Simulation summary

When the lead chromium fluoride PbCrF₆ (R3̄m, #166) is calculated with DFT (PBEsol), the volume is 12.7 Å³ per atom. When InAt (Fm3̄m, #225) is calculated with hybrid DFT (HSE06), the volume is 45.3 Å³ per atom. We ran DFT (PBEsol) on the magnesium thallium hafnium telluride MgTl₂HfTe₄ (P4/nbm, #125) and found that its volume is 31.5 Å³ per atom. When GeBi2Se4 (I-4m2) is calculated with DFT (r2SCAN), the volume is 27.7 Å³ per atom. We ran r2SCAN+rVV10 on Cu4SnTe4 (P-1) and found that its volume is 24.6 Å³ per atom. Experiment gives Y2MoO6 (C2/c) a volume of 12.70 Å³/atom (diffraction). We ran DFT (r2SCAN) on the yttrium molybdenum oxide Y₂MoO₆ (P2/c, #13) and found that its volume is 12.4 Å³ per atom. When BAl₃PSb₃ (R3m, #160) is calculated with OFR2, the volume is 24.9 Å³ per atom. When the zirconium tin sulfide ZrSnS₄ (P4̄m2, #115) is calculated with vdW-DF2, the volume is 25.8 Å³ per atom. When the manganese lead germanide Mn₁₆PbGe (C2/m, #12) is calculated with PET-OMat-S (machine-learned potential), the volume is 11.7 Å³ per atom. When unstrained LiO (P63/mmc) is measured, the volume is 8.37 Å³/atom (diffraction). We ran DFT (LDA) on LiO (P42/mnm) (-3% biaxial strain in the (001) plane) and found that its volume is 9.1 Å³ per atom. We ran DFT (PBEsol) on SbAsN₆ (R3, #146) and found that its volume is 11.7 Å³ per atom. We ran hybrid DFT (HSE06) on the lanthanum copper silicide LaCuSi₃ (Fmm2, #42) and found that its volume is 17.8 Å³ per atom.